Simulation summary

| Formula | Symmetry | Method | Remark | Result | lab value |
|---|---|---|---|---|---|
| LiY2C | P-3m1 | r2SCAN | - | maximum on-site magnetic moment 0.05 μ_B; J_s 0.05 T; magnitude of the spin polarisation P at the Fermi energy 0.0 %; E(lowest non-FM order) − E(FM) 11.8 meV per magnetic atom | - |
| U3N5 | R-3m | r2SCAN | - | maximum on-site magnetic moment 1.06 μ_B; J_s 0.33 T; magnitude of the spin polarisation P at the Fermi energy 100 %; E(lowest non-FM order) − E(FM) 63 meV per magnetic atom | - |
| Mn2Se2O7 | C2 | r2SCAN+U+rVV10 | - | maximum on-site magnetic moment 3.27 μ_B; J_s 0.00 T; E(lowest non-FM order) − E(FM) -44 meV per magnetic atom | - |
| LuCo4B | P6/mmm | PBE | - | maximum on-site magnetic moment 1.65 μ_B; J_s 0.60 T; magnitude of the spin polarisation P at the Fermi energy 70 %; E(lowest non-FM order) − E(FM) 20 meV per magnetic atom | saturation moment per atom = 0.357 μB |
| Na3Tl2OsO6 | C2/m | r2SCAN | - | maximum on-site magnetic moment 0.50 μ_B; J_s 0.07 T; magnitude of the spin polarisation P at the Fermi energy 100 %; E(lowest non-FM order) − E(FM) 17 meV per magnetic atom | - |
| Ru2NbO6 | P42/mnm | r2SCAN | - | maximum on-site magnetic moment 0.70 μ_B; J_s 0.00 T; magnitude of the spin polarisation P at the Fermi energy 0.0 %; E(lowest non-FM order) − E(FM) -59 meV per magnetic atom | - |
| RbNiWCl6 | P3m1 | r2SCAN+U+rVV10 | - | maximum on-site magnetic moment 1.90 μ_B; J_s 0.00 T; E(lowest non-FM order) − E(FM) -6 meV per magnetic atom | - |
| europous sulfate | P21/m | r2SCAN+rVV10 | - | maximum on-site magnetic moment 6.78 μ_B; J_s 1.08 T; E(lowest non-FM order) − E(FM) 1 meV per magnetic atom | - |
| MnAu4 | I4/m | r2SCAN | - | maximum on-site magnetic moment 4.29 μ_B; J_s 0.60 T; magnitude of the spin polarisation P at the Fermi energy 5 % | ordered moment = 4.15 μB (for Mn, ordered alloy), saturation moment per atom = 0.83 μB (Ni4Mo type, 0 K, ordered state) |
| Sr2MnCrO6 | Cm | r2SCAN+U | - | maximum on-site magnetic moment 2.51 μ_B; J_s 0.00 T; E(lowest non-FM order) − E(FM) -47 meV per magnetic atom | - |
| Pb2CrI6 | P-1 | r2SCAN+rVV10 | - | maximum on-site magnetic moment 3.71 μ_B; J_s 0.00 T; E(lowest non-FM order) − E(FM) -4 meV per magnetic atom | - |
| CrO(SO4) | P-1 | r2SCAN+U | - | maximum on-site magnetic moment 2.12 μ_B; J_s 0.29 T; E(lowest non-FM order) − E(FM) 0.4 meV per magnetic atom | - |
| Cs2MgMnF6 | P63mc | r2SCAN+U | the magnetic order is undecided | maximum on-site magnetic moment 4.28 μ_B; J_s 0.00 T; E(lowest non-FM order) − E(FM) 0.0 meV per magnetic atom | - |
| Rb2AgPdCl6 | Fm-3m | r2SCAN+rVV10 | the magnetic order is undecided | maximum on-site magnetic moment 0.35 μ_B; J_s 0.03 T; magnitude of the spin polarisation P at the Fermi energy 6 %; E(lowest non-FM order) − E(FM) -10 meV per magnetic atom | - |
| Mn4FeCo7Si4 | P-43m | r2SCAN | - | maximum on-site magnetic moment 3.00 μ_B; J_s 1.28 T; magnitude of the spin polarisation P at the Fermi energy 100 % | - |
| SrFe2As2 | I4/mmm | r2SCAN | - | maximum on-site magnetic moment 2.86 μ_B; J_s 0.00 T; magnitude of the spin polarisation P at the Fermi energy 0.0 %; E(lowest non-FM order) − E(FM) -225.9 meV per magnetic atom | ordered moment = 0.94 μB (for Fe) |
| dicalcium ruthenate | Cmce | r2SCAN | the magnetic order is undecided | maximum on-site magnetic moment 1.10 μ_B; J_s 0.27 T; magnitude of the spin polarisation P at the Fermi energy 100 %; E(lowest non-FM order) − E(FM) 1 meV per magnetic atom | Ca2RuO4 (S-Pbca (insulating)): ordered moment = 1.3 μB (for Ru, neutron powder diffraction) |
| Mn3Cu3GeAs2 | P4/nmm | r2SCAN | - | maximum on-site magnetic moment 3.93 μ_B; J_s 0.00 T; magnitude of the spin polarisation P at the Fermi energy 0.0 %; E(lowest non-FM order) − E(FM) -142 meV per magnetic atom | - |
| BaCo2O4 | Cmc21 | HSE06 | - | maximum on-site magnetic moment 2.82 μ_B; J_s 0.00 T; E(lowest non-FM order) − E(FM) -223 meV per magnetic atom | - |
| Mn4AsCl5 | C2/m | r2SCAN+U+rVV10 | - | maximum on-site magnetic moment 4.49 μ_B; J_s 0.00 T; E(lowest non-FM order) − E(FM) -66 meV per magnetic atom | - |
| RbFeW2O8 | P-3m1 | r2SCAN | - | maximum on-site magnetic moment 3.97 μ_B; J_s 0.00 T; E(lowest non-FM order) − E(FM) -4 meV per magnetic atom | - |
| chromic arsenite | P-31c | r2SCAN+rVV10 | - | maximum on-site magnetic moment 2.32 μ_B; J_s 0.00 T; E(lowest non-FM order) − E(FM) -144 meV per magnetic atom | - |
| Mn4FeCo10Ge5 | I4/m | r2SCAN | - | maximum on-site magnetic moment 3.23 μ_B; J_s 1.32 T; magnitude of the spin polarisation P at the Fermi energy 89 %; E(lowest non-FM order) − E(FM) 87 meV per magnetic atom | - |
| V4O7 | R3m | PBE | - | maximum on-site magnetic moment 1.34 μ_B; J_s 0.51 T; magnitude of the spin polarisation P at the Fermi energy 100 %; E(lowest non-FM order) − E(FM) 22 meV per magnetic atom | - |